1. CrCuRh6 (P4/mmm, #123): r2SCAN meta-GGA bulk modulus B0 241 GPa
2. In2STe2 (Imm2, #44), negative charge carriers (e⁻): r²SCAN with spin–orbit coupling S (600 K, doping 1e+18 cm⁻³) -415 uV/K, S (600 K, doping 1e+19 cm⁻³) -246 uV/K, S (600 K, doping 1e+20 cm⁻³) -163 uV/K, S (600 K, doping 1e+21 cm⁻³) -70 uV/K
3. Rb3Ba2NpTe6 (C2/m): r²SCAN+rVV10 magnetic moment 0.00 μB per atom
4. CrPd3Se4 (P-43m, #215): r2SCAN meta-GGA distance between the nearest chromium and selenium atoms 2.33 Å, distance between the nearest palladium and selenium atoms 2.45 Å
5. BaRhAgSb2 (P4/nmm): r²SCAN+rVV10 zz component of the Ag electric-field-gradient tensor in its principal axis system -2.45 ×10²¹ V/m², Ag quadrupolar asymmetry parameter ηQ 0.00
6. Al9Ca3Mg2 (Immm, #71): r2SCAN meta-GGA elastic constant C44 40.3 GPa, elastic constant C55 34.7 GPa, elastic constant C66 47.2 GPa
7. lanthanum lutetium oxide (R-3c, #167): r2SCAN meta-GGA (remark: has imaginary modes) wavenumber of the most imaginary phonon mode -106 cm-1, frequency of the highest phonon mode 663 cm-1
8. Co2Si3W (P-4m2, #115), (001) plane strained biaxially by -0.8%: r2SCAN meta-GGA volume per atom 13.3 Å³ per atom
9. Co5Ir (P-62m): r2SCAN meta-GGA local magnetic moment on Ir 0.71 Bohr magnetons
10. hexagonal yttrium oxysulfide, hole carriers: HSE06 with spin–orbit coupling S (300 K, doping 1e+18 cm⁻³) 583 uV/K, S (300 K, doping 1e+19 cm⁻³) 387 uV/K, S (300 K, doping 1e+20 cm⁻³) 206 uV/K, S (300 K, doping 1e+21 cm⁻³) 67 uV/K
11. Cr2Na3S6Sc (C2/m, #12): r²SCAN with spin–orbit coupling magnetic anisotropy constant K 0.00 MJ/m³, magnetocrystalline energy 0.00 meV per magnetic atom
12. GaSc2Si2 (P4/mbm, #127): DFT (PBEsol) elastic stiffness coefficient c33 183.8 GPa, elastic stiffness coefficient c44 93.29 GPa, Poisson's ratio from the Hill-averaged bulk and shear moduli 0.226, longitudinal wave speed cL in a polycrystal 6.743 km s⁻¹, transverse sound velocity vt of the polycrystalline aggregate 4.013 km s⁻¹, Debye temperature from elastic constants 515.3 K
13. B11 AgTi (P4/nmm): PET-OMAD-S (machine-learned potential) ΔHf -0.07 eV atom⁻¹ [expt.: formation enthalpy -3.199 kJ/mol (powder, direct synthesis calorimetry)]
14. CoS4Tl (P-1, #2): r²SCAN+rVV10 smallest sulfur–sulfur separation d_min 2.05 Å, distance between the nearest cobalt and sulfur atoms 2.21 Å, distance between the nearest thallium and sulfur atoms 3.01 Å
15. AuBa (Pnma, #62): r2SCAN meta-GGA ρλ along the worst axis 30.9 ×10⁻¹⁶ Ω m²
16. BaO8P2Zn2 (P21/c, #14), Zn_{Ba} center: r²SCAN with HSE06 band edges (+1/0) charge transition level above the VBM 1.46 eV, donor ionization energy (+1/0) 4.66 eV, (0/-2) charge transition level above the VBM 4.75 eV, (0/-2) charge transition level below the CBM 1.37 eV
17. FeLiO6Si2 clinopyroxene (P21/c, #14), temp. 300 K: r²SCAN+U κ-weighted median phonon group velocity for transport along the most conductive direction 3.0 km s⁻¹, median relaxation time of heat-carrying phonons along the highest-κ direction 2.4 ps
18. CeK2LaS4 (P2/m, #10): r²SCAN+rVV10 magnetization 0.051 T
19. LaBi3 (Cmcm): r²SCAN+rVV10 volume per atom 32.4 Å³ per atom
20. Cu2F8Pd (P21/c, #14): r2SCAN meta-GGA distance between the nearest copper and fluorine atoms 1.87 Å, distance between the nearest palladium and fluorine atoms 1.92 Å
21. P-3m1 PtS2(0001)/Fm-3m BaSe(100): r²SCAN+rVV10 with HSE06 band edges VBO (PtS2 relative to BaSe) -0.32 eV, CBO (PtS2 relative to BaSe) -1.79 eV
22. LiLuNiSn (F-43m, #216): DFT-LDA ΔHf -0.66 eV atom⁻¹
23. C6H6KLiO7 (P-1): r²SCAN+rVV10 bulk modulus divided by modulus of rigidity 2.01, vl 5.03 km s⁻¹, vt 2.75 km s⁻¹, mean sound velocity vm 3.06 km s⁻¹, θD 432 K, minimum lattice thermal conductivity κ_min 1.3 W m⁻¹ K⁻¹
24. AgBi2Se3Cl (P21/m), interstitial Se: r²SCAN+rVV10 with HSE06 band edges (remark: further charges may be stable) (+2/0) charge transition level above the VBM 0.32 eV, (+2/0) charge transition level below the CBM 0.79 eV